First-principles data

[r2SCAN] Al (Fm-3m), +2% uniaxial strain along [001]: in-plane ρ_0 × λ (⊥ c) = 5.487 10⁻¹⁶ Ω m², ρ_0λ along c = 5.162 10⁻¹⁶ Ω m², strain energy = 2.098 meV/atom, stress along the uniaxial loading direction (positive for tension) = 1.859 GPa
[r2SCAN] tetragonal yttrium dicarbide, under 6 GPa pressure: in-plane ρ_0 × λ (⊥ c) = 11.94 10⁻¹⁶ Ω m², ρ_0λ along c = 7.854 10⁻¹⁶ Ω m²
[PBEsol] hexagonal NbPt (P6₃/mmc, No. 194), at the lattice parameters of NbCu: in-plane ρ_0 × λ (⊥ c) = 8.330 10⁻¹⁶ Ω m², ρ_0λ along c = 7.660 10⁻¹⁶ Ω m²
[PBEsol] body-centered cubic metallic lithium, (111) plane strained biaxially by -2.25%, remaining dimensions unchanged: in-plane ρ_0 × λ (⊥ c) = 9.090 10⁻¹⁶ Ω m², ρ_0λ along c = 9.215 10⁻¹⁶ Ω m², strain energy = 2.103 meV/atom, mean in-plane stress (negative in compression) = -0.808 GPa
[r2SCAN] hexagonal osmium (Os) (P6₃/mmc, No. 194), under 1.5 GPa pressure: in-plane ρ_0 × λ (⊥ c) = 6.500 10⁻¹⁶ Ω m², ρ_0λ along c = 4.332 10⁻¹⁶ Ω m²
[r2SCAN] hexagonal strontium disilicide (SrSi₂) (P6/mmm, No. 191): in-plane ρ_0 × λ (⊥ c) = 8.086 10⁻¹⁶ Ω m², ρ_0λ along c = 30.28 10⁻¹⁶ Ω m²
[PBEsol] rhombohedral AlCu (R3̄m, No. 166): in-plane ρ_0 × λ (⊥ c) = 6.663 10⁻¹⁶ Ω m², ρ_0λ along c = 10.21 10⁻¹⁶ Ω m²
[r2SCAN] hexagonal magnesium diboride (MgB₂) (P6/mmm, No. 191), at the lattice parameters of YB₂: in-plane ρ_0 × λ (⊥ c) = 10.29 10⁻¹⁶ Ω m², ρ_0λ along c = 13.51 10⁻¹⁶ Ω m²
[PBEsol] hexagonal nickel monosulfide, under 15 GPa pressure: in-plane ρ_0 × λ (⊥ c) = 13.48 10⁻¹⁶ Ω m², ρ_0λ along c = 6.849 10⁻¹⁶ Ω m²
[r2SCAN] trigonal divanadium carbide (V₂C) (P3̄m1, No. 164), at the lattice parameters of Nb₂C: in-plane ρ_0 × λ (⊥ c) = 23.80 10⁻¹⁶ Ω m², ρ_0λ along c = 28.21 10⁻¹⁶ Ω m²
[r2SCAN] L10 titanium aluminide, under 10 GPa pressure: in-plane ρ_0 × λ (⊥ c) = 7.955 10⁻¹⁶ Ω m², ρ_0λ along c = 10.04 10⁻¹⁶ Ω m²
[PBEsol] tetragonal Ta₂NbC₃ (I4/mmm, No. 139): in-plane ρ_0 × λ (⊥ c) = 6.850 10⁻¹⁶ Ω m², ρ_0λ along c = 20.76 10⁻¹⁶ Ω m², polycrystalline Poisson's ratio ν (Hill average) = 0.214, speed of sound (longitudinal, polycrystalline) = 7.263 km s⁻¹, transverse elastic wave velocity in the polycrystal = 4.382 km s⁻¹, θ_D from elastic constants = 649.2 K
[PBEsol] tetragonal Ru₂GeTi (P4/mmm, No. 123): in-plane ρ_0 × λ (⊥ c) = 17.81 10⁻¹⁶ Ω m², ρ_0λ along c = 43.82 10⁻¹⁶ Ω m², polycrystalline Poisson's ratio ν (Hill average) = 0.321, speed of sound (longitudinal, polycrystalline) = 6.133 km s⁻¹, transverse elastic wave velocity in the polycrystal = 3.151 km s⁻¹, θ_D from elastic constants = 438.4 K; vs experiment: Ru2GeTi (Fm-3m): Debye temperature = 487 K (polycrystal, calorimetric, low-temperature heat capacity)
[PBEsol] hexagonal vanadium diboride: in-plane ρ_0 × λ (⊥ c) = 7.514 10⁻¹⁶ Ω m², ρ_0λ along c = 6.225 10⁻¹⁶ Ω m²
[PW91] hexagonal close-packed technetium: in-plane ρ_0 × λ (⊥ c) = 5.687 10⁻¹⁶ Ω m², ρ_0λ along c = 3.906 10⁻¹⁶ Ω m²
[PBEsol] Cu3Au-type HfRh₃, under biaxial strain of -3.6% in the (001) plane: in-plane ρ_0 × λ (⊥ c) = 6.650 10⁻¹⁶ Ω m², ρ_0λ along c = 7.444 10⁻¹⁶ Ω m², strain energy = 48.01 meV/atom, mean in-plane stress (negative in compression) = -15.19 GPa
[r2SCAN] B2 TiRu, under biaxial strain of +1% in the (001) plane: in-plane ρ_0 × λ (⊥ c) = 16.92 10⁻¹⁶ Ω m², ρ_0λ along c = 16.34 10⁻¹⁶ Ω m², strain energy = 4.376 meV/atom, mean in-plane stress (negative in compression) = 4.844 GPa
[r2SCAN] Ag2Au (R-3m): in-plane ρ_0 × λ (⊥ c) = 8.128 10⁻¹⁶ Ω m², ρ_0λ along c = 11.39 10⁻¹⁶ Ω m²
[PBE] epsilon-HfH2 (I4/mmm): in-plane ρ_0 × λ (⊥ c) = 19.13 10⁻¹⁶ Ω m², ρ_0λ along c = 17.79 10⁻¹⁶ Ω m²
[r2SCAN] tetragonal RuIr (P4/mmm, No. 123): in-plane ρ_0 × λ (⊥ c) = 3.889 10⁻¹⁶ Ω m², ρ_0λ along c = 4.049 10⁻¹⁶ Ω m², polycrystalline Poisson's ratio ν (Hill average) = 0.225, speed of sound (longitudinal, polycrystalline) = 6.228 km s⁻¹, transverse elastic wave velocity in the polycrystal = 3.708 km s⁻¹, θ_D from elastic constants = 509.0 K
[r2SCAN] CoRuAl2 (P4/mmm), 1 + 1 superlattice: in-plane ρ_0 × λ (⊥ c) = 9.305 10⁻¹⁶ Ω m², ρ_0λ along c = 13.91 10⁻¹⁶ Ω m², polycrystalline Poisson's ratio ν (Hill average) = 0.244, speed of sound (longitudinal, polycrystalline) = 7.212 km s⁻¹, transverse elastic wave velocity in the polycrystal = 4.196 km s⁻¹, θ_D from elastic constants = 599.6 K
[r2SCAN] hexagonal LaCu₂ (P6/mmm, No. 191), under 2.5 GPa pressure: in-plane ρ_0 × λ (⊥ c) = 9.634 10⁻¹⁶ Ω m², ρ_0λ along c = 15.32 10⁻¹⁶ Ω m²
[PBEsol] D022 titanium trialuminide (I4/mmm, No. 139), under 3 GPa pressure: in-plane ρ_0 × λ (⊥ c) = 13.90 10⁻¹⁶ Ω m², ρ_0λ along c = 14.84 10⁻¹⁶ Ω m²
[PBEsol] trigonal Ta₂Ag (P3̄m1, No. 164), at the lattice parameters of Mo₂Ag: in-plane ρ_0 × λ (⊥ c) = 10.33 10⁻¹⁶ Ω m², ρ_0λ along c = 4.791 10⁻¹⁶ Ω m²